crystal & space group & theory & mean atomic volume [Å3/atom] & measured \\
\hline
Pt7Cu & Fm-3m & DFT (r2SCAN) & 14.9 & volume = 14.77 Å³/atom (diffraction) \\
Sc3Au4Ge2Si2 & Immm & DFT (r2SCAN) & 17.9 & - \\
LuSbI6 & C2 & r2SCAN+D3(BJ) & 41.9 & - \\
Ca13La3O14 & P4mm & DFT (r2SCAN) & 15.6 & - \\